Simulation summary

formula, symmetry, system, functional, remark, result, experimental value
Zn2(SeO3)F2, Pnma, at 600 K, DFT (r2SCAN), -, frequency ω at which the normalized cumulative κL of 100 nm grains reaches 50% 59 cm⁻¹; frequency ω at which the normalized cumulative κL of 100 nm grains reaches 90% 384 cm⁻¹, -
monoclinic zinc orthotitanate, C2/m, -, DFT (r2SCAN), -, calculated dE_g^dir/d ln V -2.70 eV; bulk modulus 42.7 GPa, "Zn2TiO4 (alloy, Fd-3m): bulk modulus 162 GPa (synchrotron XRD in a diamond-anvil cell)"
monoclinic Al5PAs3Sb, C2, "C2 ordered phase, 50% dissimilar pairs", DFT (PBEsol), doubtful, average ε∞ 9.917; n∞ (orientational average) 3.149, -
triclinic AgIn3Se5, P1, -, r²SCAN+rVV10, -, dE_g/dP 2.7 meV/GPa; calculated dE_g/d ln V -0.10 eV; calculated dE_g^dir/d ln V -0.10 eV; bulk modulus 35.1 GPa, -
tetragonal potassium tetraperoxotantalate, I-42m, -, DFT (r2SCAN), -, spin-orbit-corrected cohesive energy E_coh 4.30 eV per atom, -
tetragonal ScZr2AlN, P4/mmm, -, DFT (r2SCAN), "metallic, and in good metals electrons carry most of the heat", bulk/shear modulus ratio 2.61; speed of sound (longitudinal) 6.42 km s⁻¹; transverse elastic wave velocity vt 3.23 km s⁻¹; mean sound velocity vm 3.62 km s⁻¹; Debye temperature TD 416 K; minimum phonon thermal conductivity 1.1 W/m-K, -
tetragonal Fe3Ni12Ge, P4/mmm, -, DFT (r2SCAN), -, ħω_p 4.43 eV; root-mean-square Fermi velocity 3.72 ×10⁵ m/s; λ × ρ0 13.0 ×10⁻¹⁶ Ω m²; smallest principal plasma frequency 4.05 eV; maximum plasma frequency 4.60 eV; figure of merit ρλ along the optimal transport axis 11.9 ×10⁻¹⁶ Ω m², -
hexagonal Zr5Sb3P, P63/mcm, -, DFT (r2SCAN), -, Vzz(Sb) 13.5 ×10²¹ V/m²; η of the EFG at Sb 0.43; Sb quadrupolar coupling constant CQ (absolute value) 177 MHz; highest ν_NQR(Sb) 51.3 MHz; Vzz(P) 0.72 ×10²¹ V/m²; η of the EFG at P 0.00, -
rhombohedral NaBiSeS, R3m, -, r²SCAN+rVV10, -, electron density-of-states effective mass 0.35 m₀; 300 K effective density of conduction-band states NC 5.3e+18 cm⁻³; spacing of the two lowest CBs 1.24 eV; effective mass of holes 1.1 m₀; mh* (DOS) 7.0 m₀; Nv at 300 K 4.7e+20 cm⁻³, -
monoclinic rubidium lanthanum tungstate, C2/m, "F atom occupying an O lattice site, most favourable growth environment for this defect, position 4i, (x, y, z) = (0.08, 0, 0.91)", r²SCAN with HSE06 band edges, -, defect formation enthalpy with the Fermi energy at midgap -0.18 eV, -
rhombohedral CdZn3SeTe3, R3m, at a pressure of 8 GPa, WC, -, V/N 25 A^3/atom, -
orthorhombic CsRb3Ir2Sb4, Amm2, -, hybrid DFT (HSE06), -, calculated min. direct gap 0.728 eV, -
orthorhombic NdCrS3, Pnma, -, DFT (r2SCAN), -, mean Cr spin moment together with the spin it induces in its surroundings 3 μB, -
AgBiSnS3, P21/m, -, r²SCAN+rVV10, -, F_vib(50 K) 23 meV/atom; F_vib(100 K) 16 meV/atom; F_vib(200 K) -12 meV/atom; F_vib(298 K) -51 meV/atom; F_vib(600 K) -213 meV/atom; F_vib(1000 K) -488 meV/atom, -
P4/mmm CoPt(101)/Fm-3m PbTe(111) interface, -, -, r²SCAN+rVV10, -, shortest interatomic distance across the interface 2.65 Å; interface dipole (ID) 1.70 eV, -
trigonal BaMg5Sb4, P-3m1, -, r²SCAN+SOC, "The undoped crystal's own electrons and holes change the coefficient by 10 μV/K or more up to 10¹⁸ per cm³ at 600 K and up to 10¹⁹ at 900 K, and the second set's often at heavier doping and lower temperature too. Those values, of which some even have their sign reversed, hang on the gap, and on giving electrons and holes the same relaxation time. r2SCAN usually makes a gap too narrow. HSE06 gives these bands a gap of 0.65 eV", intrinsic electrical conductivity divided by the relaxation time at 300 K 1.9e-05 ×10¹⁸ per Ω m s; intrinsic electrical conductivity divided by the relaxation time at 600 K 0.017 ×10¹⁸ per Ω m s; intrinsic electrical conductivity divided by the relaxation time at 900 K 0.22 ×10¹⁸ per Ω m s, -
orthorhombic B2Te3, Imm2, spin-unpolarized, r²SCAN+rVV10, -, E_form 0.3 eV per atom, -
C10H8ClN3O2Zn, P-1, -, r²SCAN+SOC, -, r2SCAN band gap with spin-orbit coupling 3.05 eV, -
orthorhombic Ta4Nb3Au, Pmmm, -, DFT (r2SCAN), -, reflectance at a wavelength of 450 nm 52 %; reflectance at a wavelength of 550 nm 57 %; reflectance at a wavelength of 633 nm 64 %; reflectance at a wavelength of 650 nm 65 %, -
monoclinic AuAsO4, C2/c, -, HLE16, -, calculated bandgap energy 1.8 eV, -
rhombohedral KCeMnWO6, R3m, -, r²SCAN+U, -, total magnetic moment per atom 0.0 μB per atom, -
monoclinic VSeCl, C2/m, -, r²SCAN+rVV10, -, "per-atom electron population of the occupied V(3d) states 3.7; vanadium 3d band centre (filled states only, valence band top at zero) -1.82 eV; per-atom electron population of the occupied Se(4p) states 4.5; selenium 4p band centre (filled states only, valence band top at zero) -2.59 eV; per-atom electron population of the occupied Cl(3p) states 5.4; chlorine 3p band centre (filled states only, valence band top at zero) -4.56 eV", -
monoclinic Tl2HI2, C2/m, -, r²SCAN shifted to the HSE06 gap+SOC, -, calculated absorption threshold measured from the band-gap energy 0.04 eV; threshold energy for direct absorption of 10 per micrometer 2.75 eV; α_dir(589 nm) 0.00 per μm; ideal PCE at 0.5 μm absorber thickness (direct transitions only) 16.1 %, -
HfTe2, I4/mmm, -, r²SCAN+rVV10, -, DOS within ~0.2 eV of EF 1.007 states/eV per atom, -